First-principles data

Cu2PdNi (space group P4/mmm, #123) by r²SCAN -> reflectivity (450 nm) 59 %, reflectivity (550 nm) 64 %, reflectivity (633 nm) 67 %, reflectivity (650 nm) 67 %
ScRh2Al (space group Fm-3m) by r²SCAN -> Drude plasma energy 2.8 eV, rms Fermi velocity √⟨v_F²⟩ 0.63 ×10⁶ m/s, ħω_ln 22 meV, ħω̄_2 28 meV, product λ⟨ω²⟩ of electron-phonon coupling strength and mean-square phonon energy 40 meV², λ-weighted median phonon energy 22 meV
CaN2H6Cl2 (space group Imma, #74) by HSE06 -> calculated Eg (direct) 6.47 eV, calculated band gap in the presence of spin-orbit coupling 6.47 eV
Ni2Sc13 (space group P-1, #2) by r²SCAN -> density of states at the Fermi energy 0.96 per eV per atom
NbAm2ScO6 (space group P21/c, #14) by r2SCAN shifted to the HSE06 gap -> zero-frequency electronic refractive index 3.29, high-frequency dielectric constant ε∞ 10.8, refractive index at 589 nm 0.73, optical anisotropy Δn in the long-wavelength limit 0.229, 589 nm birefringence 0.160, absorption threshold for vertical transitions at α = 1 μm⁻¹ 0.94 eV
LaHfP2 (space group R-3m) by PBEsol -> single-crystal elastic constant C13 85.31 GPa, single-crystal elastic constant C33 182.0 GPa, single-crystal elastic constant C44 95.58 GPa, direction-averaged ωp 4.714 eV, bare in-plane plasma frequency ωp,ab 4.788 eV, intraband plasma energy for polarisation parallel to the c axis 4.560 eV
ordered Hg0.4Cd0.6Se0.2S0.8 (space group I-4m2, #119) by r2SCAN + SOC (remark: The undoped crystal's own electrons and holes change the coefficient by 10 μV/K or more up to 10¹⁸ per cm³ at 600 K and up to 10¹⁹ at 900 K, and the second set's often at heavier doping and lower temperature too. Those values, of which some even have their sign reversed, hang on the gap, and on giving electrons and holes the same relaxation time. r2SCAN usually makes a gap too narrow) -> S_undoped(300 K) with DOS scattering -793 μV/K, S_undoped(600 K) with DOS scattering -371 μV/K, S_undoped(900 K) with DOS scattering -237 μV/K
Cs2Rb2NaAg3S4 (space group Fmm2) by HSE06 -> calculated direct band gap 2.137 eV
MgCaBaAsP (space group Cmc21, #36), Mg vacancy (V_Mg) by r2SCAN+rVV10 with HSE06 band edges (remark: further charges may be stable) -> charge-state transition level (+4/+3) referenced to the VBM 0.01 eV, charge-state transition level (+4/+3) under the CBM 1.30 eV, charge-state transition level (+3/−2) referenced to the VBM 0.10 eV, charge-state transition level (+3/−2) under the CBM 1.21 eV
Rh3LaO6 (space group Cmcm, #63) by Boltzmann equation in r2SCAN -> r2SCAN BTE coherent share of κ_lat at room temperature 1.29 %, κph anisotropy (most conductive over least conductive direction) at room temperature in r2SCAN 4.1, r2SCAN phonon thermal conductivity κph in the direction of poorest heat conduction at room temperature 8.48 W/(m K), mode-averaged phonon linewidth normalized by frequency at room temperature with the r2SCAN meta-GGA 0.6 %, direction-averaged lattice contribution to the thermal conductivity at room temperature from Boltzmann transport theory at the r2SCAN level 23.86 W/(m K)
lithium aluminum diselenide (LiAlSe2) (space group Pna21, #33) by r²SCAN -> distance to the convex hull 0.0 meV atom⁻¹, cohesive energy Ec 3.82 eV/atom, mass per unit volume 3.42 g/cc
Rb2NpPuO6 (space group Fm-3m) by r2SCAN+U -> cell volume per atom 16 Å^3/atom
CuPtRhFe (space group F-43m, #216) by r²SCAN -> free-carrier plasma energy without interband screening 5.05 eV, quasi-static Q_LSPR (−ε1/ε2) at 633 nm 0.09, total solar absorptance of an opaque surface 36 %, VLT (10 nm film) 13 %, interband ε2 averaged over 800–2500 nm 33
ThSm2S5 (space group Pnma, #62), 300 K by r²SCAN -> phonon frequency below which 50% of the heat is carried 36 cm^-1, phonon frequency below which 90% of the heat is carried 102 cm^-1
BaVRuO6 (space group P312), (11-20) surface, 5.1 Å film by HSE12 (remark: not the ground state) -> E_vac − E_CBM 4.0 eV
film of Nb5N6(0001) on GeF2(101) by r2SCAN+rVV10 (remark: this method failed a lab check: work of separation) -> interfacial work of separation 1.75 J/m^2
Mg3AuAg2 (space group P-3m1), neutral Mg vacancy (next to 7 Ag and 1 Au), 36-atom cell by PBEsol -> density of electronic states g(E) within roughly 0.4 eV on either side of the Fermi level 0.281 states/eV per atom
RbNTeO3F4 (space group P-1, #2) by r²SCAN -> Te 5p PDOS per atom integrated over occupied states 1.5, centre of gravity of the occupied Te 5p states with respect to the top of the valence band -5.07 eV, O 2p PDOS per atom integrated over occupied states 4.5, centre of gravity of the occupied O 2p states with respect to the top of the valence band -2.93 eV, F 2p PDOS per atom integrated over occupied states 5.6, centre of gravity of the occupied F 2p states with respect to the top of the valence band -3.67 eV
ordered In0.5Al0.5Cl2 (space group P21/c, #14) by DD-r2SCANH with spin-orbit coupling -> energy by which the lowest direct gap exceeds the band gap with the DD-r2SCANH functional 0.05 eV
ordered Cd0.5Zn0.5S (space group P-4m2, #115) by r2SCAN+rVV10 -> largest principal value of the r2SCAN BTE lattice thermal conductivity tensor at room temperature 13.99 W/(m K)
film of TmOI(001) on Na2O(111) by r2SCAN+rVV10 -> interfacial work of separation 0.19 J/m^2, shortest film–substrate distance 3.21 Å, interface dipole potential step ΔV 0.15 eV
φ-In2Ag, -0.75% [001] uniaxial strain by LDA -> cell volume per atom 21 Å^3/atom [measured: unstrained In2Ag (I4/mcm): volume 22.17 Å³/atom (diffraction)]
MgBeGe2As4 (space group I-4) by B3LYP -> calculated VBM–CBM gap 1.5 eV
HfAg2Cs2Se4 (space group C222, #21) by TM -> calculated maximum gap around the Fermi energy 1.905 eV, calculated gap between the highest occupied and lowest unoccupied levels 1.905 eV